First-principles data

Q: What does MACE-MPA-0 (machine-learned potential) give for Ni₃Au (space group Pm3̄m, no. 221)?
A: The volume per atom is 12.7 Å^3/atom.

Q: What does r²SCAN give for YPaV2O8 (space group I-4m2)?
A: The average Bader volume per Y atom is 11.9 Å³, the average Bader volume per Pa atom is 15.2 Å³, the average Bader volume per V atom is 8.6 Å³ and the average Bader volume per O atom is 14.7 Å³.

Task: estimate the r2SCAN+rVV10 result for Ba₂BiAlSe₅ (space group Cmc2₁, no. 36).
Answer: electric field gradient Vzz at Bi -20.6 ×10²¹ V/m², bismuth electric field gradient (EFG) asymmetry parameter 0.09, abs(CQ) for Bi 210 MHz, highest Bi NQR frequency 35.0 MHz, electric field gradient Vzz at Al -1.39 ×10²¹ V/m² and aluminum electric field gradient (EFG) asymmetry parameter 0.41

Q: What does r2SCAN+rVV10 give for PdTeSe3 (space group P-1)?
A: The electric field gradient Vzz at Te is -95.3 ×10²¹ V/m² and the tellurium electric field gradient (EFG) asymmetry parameter is 0.17.

Q: What does GGA-PBEsol give for Ni₃Sn₄ (space group C2/m, no. 12)?
A: The enthalpy of formation is -0.28 eV/atom.
As measured, Ni3Sn4 (C2/m) has a formation enthalpy of -168 kJ/mol.

Q: What does r²SCAN give for Na₂HgPdF₆ (space group P1, no. 1)?
A: The theoretical smallest same-k valence-to-conduction gap with SOC is 1.80 eV.

Task: estimate the r²SCAN result for V₂CrFe (space group Fm3̄m, no. 225) (remark: without LO-TO splitting).
Answer: highest optical phonon frequency at Γ 310 1/cm

Q: What does r²SCAN give for Mg₃Ru₂ (space group P4₁32, no. 213)?
A: The abs(CQ) for Ru is 78.7 MHz and the highest Ru NQR frequency is 23.6 MHz.

Q: What does r2SCAN+rVV10 give for ordered Mg₀.₂₅Hg₀.₇₅O (space group C2, no. 5)?
A: The volume per atom is 14.4 Å^3/atom.

Q: What does r²SCAN give for Li₂GaAlSi₂O₈·2H₂O (space group P2₁, no. 4)?
A: The 4s orbital population per Ga atom (occupied states) is 0.5, the VBM-referenced center of mass of the occupied Ga 4s partial DOS is -5.99 eV, the 4p orbital population per Ga atom (occupied states) is 0.8, the VBM-referenced center of mass of the occupied Ga 4p partial DOS is -3.46 eV, the 3p orbital population per Al atom (occupied states) is 0.7 and the VBM-referenced center of mass of the occupied Al 3p partial DOS is -3.36 eV.

Task: estimate the r2SCAN+U result for La3Ti4O12 (space group Amm2).
Answer: 5d orbital population per La atom (occupied states) 1.1, centre of gravity of the occupied La 5d states with respect to the Fermi energy -5.84 eV, 4f orbital population per La atom (occupied states) 0.2, centre of gravity of the occupied La 4f states with respect to the Fermi energy -4.73 eV, 3d orbital population per Ti atom (occupied states) 1.9 and centre of gravity of the occupied Ti 3d states with respect to the Fermi energy -5.92 eV

Task: estimate the r²SCAN result for SrPdGa3 (space group Cmcm).
Answer: Eliashberg coupling constant λ 0.32, share of the total EPC constant due to the three lowest-frequency phonon branches 19 %, superconducting Tc 0.00 K, anisotropic Tc 0.00 K, γ (with electron-phonon mass enhancement) 4.3 mJ/(K² mol of formula units) and sum of the spin-up and spin-down DOS at the Fermi energy 0.27 per eV per atom